Computed values

V3Ir3Pt2 in Immm, No. 71
functional: DFT-r2SCAN
E above hull: 95 meV/atom
E_coh per atom: 6.36 eV/atom
electronic DOS g(EF): 0.66 per eV per atom
γ_band: 12.40 mJ/(mol K²)
mass density: 16.64 g/cm^3
formation enthalpy with spin-orbit coupling: -0.515 eV/atom

Hf2VS3Se3 in P3m1, No. 156, using the Hf2SnS3Se3 cell parameters
functional: PBEsol+DMFT
electronic specific heat coefficient: 85.914 mJ/(mol K²)

Hf2Pt2Sn in P4/mbm
functional: DFT-r2SCAN
E above hull: 159 meV/atom
E_coh per atom: 6.45 eV/atom
electronic DOS g(EF): 0.37 per eV per atom
γ_band: 4.35 mJ/(mol K²)
mass density: 14.98 g/cm^3
formation enthalpy with spin-orbit coupling: -0.969 eV/atom

Sc4Ag2GaAl in R-3m, No. 166
functional: DFT-r2SCAN
E above hull: 5 meV/atom
E_coh per atom: 3.97 eV/atom
electronic DOS g(EF): 0.57 per eV per atom
γ_band: 10.80 mJ/(mol K²)
mass density: 5.19 g/cm^3

SrO in P63/mmc, started as P63/mmc
functional: PET-OMAD-S (machine-learned potential)
standard entropy at 298.15 K: 54.44 J/(mol K)
observed: SrO (Fm-3m): standard entropy = 54.4 J/(mol K) (298.15 K, evaluated compilation)

Y4Ir3Cu in P4/mmm
functional: DFT-r2SCAN
E above hull: 32 meV/atom
E_coh per atom: 5.95 eV/atom
electronic DOS g(EF): 0.52 per eV per atom
γ_band: 9.84 mJ/(mol K²)
mass density: 10.26 g/cm^3
formation enthalpy with spin-orbit coupling: -0.709 eV/atom

Ba3(VO)2(PO4)4 in P-1
functional: DFT-r2SCAN
S_vib(50 K): 54 J/(mol K)
S_vib(100 K): 159 J/(mol K)
S_vib(200 K): 356 J/(mol K)
S_vib(298 K): 521 J/(mol K)
S_vib(600 K): 891 J/(mol K)
S_vib(1000 K): 1204 J/(mol K)

Y5GaAl4 in P4/mmm
functional: DFT-r2SCAN
E above hull: 60 meV/atom
E_coh per atom: 4.26 eV/atom
electronic DOS g(EF): 0.34 per eV per atom
γ_band: 7.9 mJ/(mol K²)
mass density: 4.44 g/cm^3

GaAl2N3 in Imm2
functional: DFT-r2SCAN
wavenumber of the lowest-lying optical phonon at the Brillouin zone centre (negative if imaginary): 217.6 1/cm
mean linear expansion coefficient α at 300 K: 3.123 10⁻⁶/K
macroscopic Grüneisen parameter at 300 K: 0.798
Cp(300 K): 94.56 J/(mol K)
standard entropy at 298.15 K: 70.86 J/(mol K)

1T-NbS2, uniaxial strain ε = +2.4% along [1-100]
functional: PBEsol+DMFT
electronic specific heat coefficient: 5.469 mJ/(mol K²)
observed: NbS2 (P63/mmc): Sommerfeld coefficient = 18.39 mJ/(mol K²) (below 10 K, from the heat capacity, on a polycrystal)

SrCo2In2 in I4/mmm, No. 139
functional: PBEsol+DMFT
electronic specific heat coefficient: 2.805 mJ/(mol K²)

melt-quenched amorphous Ga-Zn-Mg-O (cation ratio Ga:Zn:Mg = 63:32:5)
functional: r2SCAN+rVV10
remark: a learned potential made the glass
S_vib at T = 300 K: 2.47 k_B per atom
zero-point energy: 67.5 meV/atom

CoIr6Ga5 in Immm, No. 71
functional: DFT-r2SCAN
E above hull: 0.0 meV/atom
E_coh per atom: 5.52 eV/atom
electronic DOS g(EF): 0.15 per eV per atom
γ_band: 4.2 mJ/(mol K²)
mass density: 15.81 g/cm^3
formation enthalpy with spin-orbit coupling: -0.353 eV/atom

tau-boride V2Co21B6
functional: DFT-r2SCAN
Cv (T = 50 K): 67 J/(mol K)
Cv (T = 100 K): 273 J/(mol K)
Cv (T = 200 K): 510 J/(mol K)
Cv (T = 298 K): 606 J/(mol K)
Cv (T = 600 K): 690 J/(mol K)
Cv (T = 1000 K): 710 J/(mol K)

Zn8Al in I4/mmm, No. 139
functional: DFT-r2SCAN
E above hull: 34 meV/atom
E_coh per atom: 1.67 eV/atom
electronic DOS g(EF): 0.28 per eV per atom
γ_band: 5.85 mJ/(mol K²)
mass density: 6.96 g/cm^3

MnBAsO in Pmc2_1, No. 26
functional: DFT-r2SCAN
E above hull: 428 meV/atom
E_coh per atom: 4.66 eV/atom
electronic DOS g(EF): 0.13 per eV per atom
γ_band: 1.20 mJ/(mol K²)
mass density: 4.40 g/cm^3